Computed values

According to r2SCAN + SOC, C6H7NO5 in P-1 has a r2SCAN gap with the coupling of 3.21 eV.
According to r2SCAN+U, Li$_4$NiMn$_3$(PO$_4$)$_4$ in Pm, No. 6 has an other spins edge below the valence band top of 0.25 eV and an other spins edge above the conduction band bottom of 1.33 eV.
According to r²SCAN, gallia in Im$\bar{3}$m, No. 229 has a shear modulus of 93 GPa and a Young's modulus of 233 GPa. Measurements on Ga2O3 (C2/m) find a shear modulus of 79.9 GPa (single crystal, resonant ultrasound spectroscopy). Measurements on Ga2O3 (β, C2/m) find a Young's modulus of 228 GPa (single crystal).
According to HSE06, BaV4O8 in C2/m has a sizes of the largest moments within atomic spheres (V) of 1.47 μB.
At the r2SCAN+rVV10 shifted to the HSE06 gap level, C16H9N3O2 in Cc shows an onset of direct absorption at 1 per μm of 3.00 eV, a calculated onset above band gap of 0.00 eV, an onset of direct absorption at 10 per μm of 3.35 eV, a direct absorption at 589 nm of 0.00 per μm and an efficiency of an ideal solar cell 0.5 μm thick by direct absorption of 4.6 %.
At the HSE06 level, Li$_2$NiP$_4$O$_{12}$ in Pnma, No. 62 shows a calculated band gap of 5.82 eV.
At the r²SCAN level, GaAs covered by a-Si$_{0.7}$Y$_{0.3}$O$_{1.85}$ (remark: a learned potential made the glass; this method failed its lab check) shows an insulator density of 3.134 g/cm³ and an insulator's optical permittivity of 2.604.
At the r²SCAN level, Pd$_6$PtCu$_5$ in P2/m, No. 10 shows a plasma frequency of 4.41 eV, a rms Fermi velocity of 3.96 ×10⁵ m/s, a resistivity times mean free path of 11.8 ×10⁻¹⁶ Ω m², a lowest plasma frequency of 3.47 eV, a highest plasma frequency of 5.11 eV and a resistivity times mean free path along best axis of 8.89 ×10⁻¹⁶ Ω m².
According to r²SCAN, a neutral gallium vacancy (site 2 of 2) in Ag$_2$Ga$_3$Al$_6$ in R$\bar{3}$m, No. 166 (44-atom cell, from the pure elements) (remark: doubtful) has a defect formation energy of 0.34 eV.
At the r2SCAN + SOC level, electrons as charge carriers in stibioclaudetite (SbAsO$_3$) in P2$_1$/c, No. 14 shows a highest power factor over relaxation time (300 K) of 8.7 ×10¹⁰ W/(m K² s), a highest power factor over relaxation time (600 K) of 19 ×10¹⁰ W/(m K² s) and a highest power factor over relaxation time (900 K) of 27 ×10¹⁰ W/(m K² s).
According to r2SCAN+rVV10, MgCd3Te4 in P-43m has a rms displacement along one axis at 298 K (Mg) of 0.145 Å, a rms displacement along one axis at 298 K (Cd) of 0.154 Å and a rms displacement along one axis at 298 K (Te) of 0.132 Å.
At the r²SCAN level, Hf$_2$Zr$_2$Al$_3$ in P6/mmm, No. 191 shows a bulk modulus of 119 GPa.